crystal  space group  system  method  remark  result  experiment
NiRhCm₂O₆  No. 14  -  r2SCAN+U  -  energy above hull 0.0 meV/atom; states at Fermi level 0.46 per eV per atom; unenhanced Sommerfeld coefficient 1.31 ×10⁻⁴ k_B/K per atom; density 10.56 g/cm³; net moment 15 μB per formula unit; formation energy with spin-orbit coupling -2.392 eV/atom  -
BaIn₂Ge  No. 63  -  r²SCAN  -  energy above hull 92 meV/atom; cohesive energy 3.14 eV/atom; states at Fermi level 0.33 per eV per atom; unenhanced Sommerfeld coefficient 3.16 mJ/(mol K²); density 6.05 g/cm³  -
amorphous Si68Y24Sr8 oxide  -  -  r2SCAN+rVV10  a learned potential made the glass  vibrational entropy at 300 K 2.00 k_B per atom; zero-point energy 91.4 meV/atom  -
bismuth selenoiodide (BiSeI)  No. 62  -  r2SCAN+rVV10  -  vibrational entropy (50 K) 33.3 J/(mol K); vibrational entropy (100 K) 70.5 J/(mol K); vibrational entropy (200 K) 117.3 J/(mol K); vibrational entropy (298 K) 146.1 J/(mol K); vibrational entropy (600 K) 198.0 J/(mol K); vibrational entropy (1000 K) 236.1 J/(mol K)  standard entropy = 147 J/(mol K) (at 298 K, by electromotive force measurements)
W₃MoCu₂Co₁₀  No. 123  at 7.5 GPa  PBEsol+DMFT  -  electronic heat capacity coefficient γ 52.18 mJ/(mol K²)  -
Ba2Co4O7Cl  P-1  -  r2SCAN+U  -  energy above hull 23 meV/atom; states at Fermi level 0.30 per eV per atom; unenhanced Sommerfeld coefficient 9.8 mJ/(mol K²); density 5.04 g/cm³  -
Zn₄BeS₅  No. 119  temperature: 300  self-consistent phonons (a learned potential corrected by r2SCAN+rVV10, on DFT's structure as the potential relaxed it when warm)  -  vibrational free energy at 300 K by SCPH in a potential corrected to r2SCAN 6.3 meV per atom; vibrational entropy at 300 K by SCPH in a potential corrected to r2SCAN 264 J/(mol K); temperature from which it is stable by SCPH in a potential corrected to r2SCAN 0.0 K; anharmonicity σ, without zero-point motion, at 300 K by SCPH in a potential corrected to r2SCAN 0.22  -
LaNiPtGa₂  No. 129  -  r²SCAN  -  energy above hull 43 meV/atom; cohesive energy 4.79 eV/atom; states at Fermi level 0.57 per eV per atom; unenhanced Sommerfeld coefficient 6.70 mJ/(mol K²); density 9.74 g/cm³; formation energy with spin-orbit coupling -0.798 eV/atom  -
Sn3GeTe4  R3m  -  r2SCAN+rVV10  -  vibrational entropy (50 K) 80.0 J/(mol K); vibrational entropy (100 K) 185.6 J/(mol K); vibrational entropy (200 K) 313.6 J/(mol K); vibrational entropy (298 K) 392.0 J/(mol K); vibrational entropy (600 K) 529.6 J/(mol K); vibrational entropy (1000 K) 632.0 J/(mol K)  -
cadmium indium sulfide (CdIn₂S₄)  No. 82  -  PET-OMAD-S (machine-learned potential)  -  lowest optical phonon at the zone centre (negative if imaginary) 70.55 cm⁻¹; mean linear thermal expansion coefficient at 300 K 7.870 10⁻⁶/K; mean Grüneisen parameter at 300 K 0.462; heat capacity at constant pressure at 300 K 161.07 J/(mol K); entropy at 298.15 K 241.29 J/(mol K)  CdIn2S4 (Fd-3m): heat capacity = 166.8 J/(mol K) (300 K); CdIn2S4 (spinel, Fd-3m): linear thermal expansion coefficient = 8.4 10⁻⁶/K (298 K), standard entropy = 242.1 J/(mol K) (298 K, heat capacity integration)
Fe₁₇Ni₁₂  No. 217  -  r²SCAN  -  energy above hull 78 meV/atom; cohesive energy 4.67 eV/atom; states at Fermi level 0.72 per eV per atom; unenhanced Sommerfeld coefficient 49.6 mJ/(mol K²); density 8.23 g/cm³  -
LaNi₂Zn₄  No. 136  -  r²SCAN  -  energy above hull 8 meV/atom; cohesive energy 3.08 eV/atom; states at Fermi level 0.45 per eV per atom; unenhanced Sommerfeld coefficient 7.42 mJ/(mol K²); density 7.82 g/cm³  -
BiInIrO₆  No. 163  -  r²SCAN  -  vibrational entropy (50 K) 25.2 J/(mol K); vibrational entropy (100 K) 67.5 J/(mol K); vibrational entropy (200 K) 145.8 J/(mol K); vibrational entropy (298 K) 210.6 J/(mol K); vibrational entropy (600 K) 348.3 J/(mol K); vibrational entropy (1000 K) 458.1 J/(mol K)  -
MgSn₄  No. 139  -  r²SCAN  -  energy above hull 131 meV/atom; cohesive energy 2.90 eV/atom; states at Fermi level 0.22 per eV per atom; unenhanced Sommerfeld coefficient 2.55 mJ/(mol K²); density 5.66 g/cm³; formation energy with spin-orbit coupling 0.052 eV/atom  -
NbWMo₂  No. 123  -  r²SCAN  -  energy above hull 16 meV/atom; cohesive energy 6.51 eV/atom; states at Fermi level 0.46 per eV per atom; unenhanced Sommerfeld coefficient 4.32 mJ/(mol K²); density 12 g/cm³; formation energy with spin-orbit coupling -0.085 eV/atom  -
BaVO2H  P4/mmm  -  PBEsol+DMFT  -  electronic heat capacity coefficient γ 32.810 mJ/(mol K²)  -
Sc₃NiSi₃  No. 12  -  r2SCAN, quasi-harmonic to first order, at constant pressure, with the electrons' part, if any  -  heat capacity at constant pressure at 300 K by r2SCAN 158.9 J/(mol K)  -
Ca2SrO3  P-3m1  -  PET-OMAD-S (machine-learned potential)  -  lowest optical phonon at the zone centre (negative if imaginary) 116.1 cm⁻¹; mean linear thermal expansion coefficient at 300 K 12.84 10⁻⁶/K; thermal expansion coefficient across the c axis at 300 K 13.42 10⁻⁶/K; thermal expansion coefficient along the c axis at 300 K 11.67 10⁻⁶/K; mean Grüneisen parameter at 300 K 1.603; heat capacity at constant pressure at 300 K 132.60 J/(mol K)  -
anti-NiAs-type niobium mononitride (NbN)  -  +0.75% uniaxial deformation along [11̄00]  PBEsol+DMFT  -  electronic heat capacity coefficient γ 1.056 mJ/(mol K²)  unstrained NbN (phase not stated): Sommerfeld coefficient = 2.6 mJ/(mol K²) (low-temperature specific heat)
YMnSiN  P4/nmm  (100) surface, 3.6 Å film  PBEsol+DMFT  -  electronic heat capacity coefficient γ 25.164 mJ/(mol K²)  -
Y₄PdPt₂  No. 166  -  r²SCAN  -  energy above hull 53 meV/atom; cohesive energy 5.59 eV/atom; states at Fermi level 0.74 per eV per atom; unenhanced Sommerfeld coefficient 12.25 mJ/(mol K²); density 8.53 g/cm³; formation energy with spin-orbit coupling -1.022 eV/atom  -
Cs₂TlTeSe  No. 11  -  r2SCAN+rVV10  -  energy above hull 29 meV/atom; cohesive energy 2.81 eV/atom; states at Fermi level 0.13 per eV per atom; unenhanced Sommerfeld coefficient 1.60 mJ/(mol K²); density 5.40 g/cm³; formation energy with spin-orbit coupling -0.982 eV/atom  -
Sc₂MgZr₄  No. 65  -  r²SCAN  -  energy above hull 117 meV/atom; cohesive energy 4.56 eV/atom; states at Fermi level 1.19 per eV per atom; unenhanced Sommerfeld coefficient 19.60 mJ/(mol K²); density 4.76 g/cm³  -
PtAl with 1/12 of the Pt sublattice occupied by Co and 6/12 of the Al sublattice by Ga  -  -  r²SCAN  -  volume change on forming from the elements -10.2 %; heat of formation -0.845 eV/atom; energy above competing phases 0.015 eV/atom  -
Ba3Tc2O9  R-3m  -  r²SCAN  -  energy above hull 0.0 meV/atom; cohesive energy 5.53 eV/atom; states at Fermi level 0.29 per eV per atom; unenhanced Sommerfeld coefficient 9.5 mJ/(mol K²); density 6.43 g/cm³  -
amorphous Ga9Se82S9  -  -  r2SCAN+rVV10  a learned potential made the glass  vibrational entropy at 300 K 5.09 k_B per atom; zero-point energy 26.6 meV/atom  -
KCuZrSe₃  No. 63  -  a learned potential, harmonic, at constant volume, without any electrons' part, on a structure that the potential relaxed and DFT didn't  -  harmonic heat capacity at 298 K by a learned potential 143.4 J/(mol K)  -
ScIrZn  No. 63  -  r²SCAN  -  energy above hull 64 meV/atom; cohesive energy 4.96 eV/atom; states at Fermi level 0.53 per eV per atom; unenhanced Sommerfeld coefficient 3.78 mJ/(mol K²); density 10.02 g/cm³; formation energy with spin-orbit coupling -0.743 eV/atom  -
Hf2Si  I4/mcm  -  r²SCAN  -  volume at 300 K 18.66 Å³/atom; density at 300 K 11.42 g/cm³; static bulk modulus 147 GPa; bulk modulus at 0 K 146 GPa; bulk modulus at 300 K 144 GPa; heat capacity at constant pressure at 300 K 70.2 J/(mol K)  density = 11.685 g/cm³ (X-ray)
YMgAu₄Zn₂  No. 166  -  r²SCAN  -  energy above hull 39 meV/atom; cohesive energy 3.36 eV/atom; states at Fermi level 0.37 per eV per atom; unenhanced Sommerfeld coefficient 6.88 mJ/(mol K²); density 11.69 g/cm³; formation energy with spin-orbit coupling -0.558 eV/atom  -
LuB4  P4/mbm  -  r²SCAN  -  energy above hull 0.0 meV/atom; cohesive energy 6.42 eV/atom; states at Fermi level 0.09 per eV per atom; unenhanced Sommerfeld coefficient 1.00 mJ/(mol K²); density 7.43 g/cm³  density = 7.52 g/cm³ (tetragonal)
LaMg5Pd2  Immm  -  r²SCAN  -  energy above hull 23 meV/atom; cohesive energy 3.04 eV/atom; states at Fermi level 0.57 per eV per atom; unenhanced Sommerfeld coefficient 10.72 mJ/(mol K²); density 4.45 g/cm³  -